[hybrid DFT (HSE06)] Se (#12), at 4.5 GPa: theoretical energy gap = 0.00 eV [lab value: Se (trigonal) at ambient pressure: band gap = 1.8 eV (300 K, direct)]
[hybrid DFT (HSE06)] Li2HgO2 (#139): theoretical energy gap = 4.03 eV
[DFT-PBEsol] zircon-type LuAsO4: theoretical energy gap = 3.61 eV
[LAK] CrBr3 (#148): theoretical energy gap = 2.22 eV [lab value: optical gap = 1.68 eV (4.2 K, optical absorption)]
[r2SCAN+rVV10] AuI2 (#14): theoretical energy gap = 0.00 eV
[GLLB-SC] InGaN2 (#115): theoretical energy gap = 1.09 eV [lab value: In0.5Ga0.5N (alloy, wurtzite, P63mc): band gap = 1.75 eV (film, 295 K, optical absorption)]
[hybrid DFT (HSE06)] Cs2Se3S2 (#8): theoretical energy gap = 2.01 eV
[r2SCAN+rVV10] Sr8Cu4Mn3O20 (#123): theoretical energy gap = 0.00 eV
[DFT (r2SCAN)] Mn2Zn4As2Te3 (#119): theoretical energy gap = 0.78 eV
[DFT (LDA)] cubic ZnSe: theoretical energy gap = 1.25 eV [lab value: band gap = 2.7 eV (bulk)]
[DFT (r2SCAN)] K2EuIO6 (#225): theoretical energy gap = 0.19 eV
[hybrid DFT (HSE06)] Y2Cu2CdTe5 (#160): theoretical energy gap = 1.07 eV